r2SCAN+rVV10 run on Sr3SnS4 in Pmm2 finished: field gradient Vzz (Sn) = 6.62 ×10²¹ V/m², field gradient's asymmetry (Sn) = 0.42
r²SCAN run on PrB2O4Cl in P-1, absolute temperature 300 K finished: lattice thermal conductivity = 3.7 W/(m K), isotopically pure lattice thermal conductivity = 3.9 W/(m K), lattice thermal conductivity in 100 nm grains = 3.2 W/(m K), lattice thermal diffusivity = 1.9 mm²/s, isochoric heat capacity = 2.00 MJ/(m³ K), heat capacity weighted anharmonic linewidth percent of frequency = 2.4
r2SCAN with HSE06 band edges run on orthorhombic LaYO3 in Pnma, Cl_{O} center, 8d: 0.19, 0.57, 0.69 finished: unpaired electrons (charge +1) = 0.00, unpaired electrons (charge 0) = 1, unpaired electrons (charge -1) = 0.00
r²SCAN run on Ta6ReTc in I4/mmm finished: states at the Fermi level = 0.56 per eV per atom
GGA-PBEsol run on ZrGeSiN4 in Imma, +1% biaxial strain in the (001) plane, other dimensions held (remark: doubtful) finished: hole mass (harmonic mean over directions) = 0.728 m_e
PET-OMat-S (machine-learned potential) run on AuCu2Ag4In2 in Cm finished: shear modulus (Hill average) = 15.47 GPa, Young's modulus (Hill average) = 43.90 GPa, highest zone-centre vibration of the computed cell = 153.9 cm⁻¹, energy of mixing from AuAg6In2 and AuCu6In2 in the C2/m structure = 39.85 meV/atom, Poisson's ratio (Hill average) = 0.419, longitudinal speed of sound in a polycrystal = 3.264 km/s
GW (G₀W₀@r2SCAN) run on Ag2BiO3 in Pnn2 finished: calculated band gap = 1.52 eV; vs measured: optical gap 1.25 eV (roughly, at an unstated temperature, by spectroscopic ellipsometry, on a polycrystal)
HSE run on HgTeO3 in P-1 finished: calculated least direct gap = 3.81 eV, calculated band gap with spin-orbit coupling = 3.53 eV, calculated least direct gap with spin-orbit coupling = 3.80 eV